Measured properties

| composition | unit-cell volume, experimental |
|---|---|
| Cs2GeCl6 (Fm-3m, Z = 4, diffraction) | 1064 Å³, or 29.56 Å³ per atom |
| LuCu4Ag (F-43m, 24 atoms per cell, powder XRD) | 357 Å³, or 14.88 Å³ per atom |
| YbPt2 (Fd-3m, Z = 8, diffraction) | 402.1 Å³, or 16.75 Å³ per atom |
| In6Ge2PtO9 (Fm-3m, Z = 4, single crystal, diffraction) | 1018 Å³, or 14.14 Å³ per atom |
| H5C6INCl (P212121, 56 atoms per cell, 90 K, diffraction) | 737.8 Å³, or 13.17 Å³ per atom |
| HfSnPd (F-43m, 12 atoms per cell, diffraction) | 249.9 Å³, or 20.83 Å³ per atom |
| SrCo2P2 (ThCr2Si2 type, I4/mmm, Z = 2) | 167.1 Å³, or 16.71 Å³ per atom |
| CoPbSe2O6 (Pnma, Z = 4, 293 K, diffraction) | 556.7 Å³, or 13.92 Å³ per atom |